First-principles data

Crystal & Space group & System & Functional & Unit cell dimension a [Å] & Lattice parameter b [Å] & Lattice parameter c [Å] & Mass density [g cm⁻³] & Average nearest-neighbor distance [Å] & Shortest Cl–neighbor distance in the first coordination shell [Å] & measured \\
\hline
C$_5$H$_{14}$ClN$_3$ & P2$_1$/c & pressure: 4 GPa & HSE06+D3 & 6.641 & 11.86 & 9.497 & 1.520 & 1.153 & 2.073 & C5H14ClN3 (P21/c): a = 6.969 Å (120 K, X-ray diffraction, on the paper's own axes) \\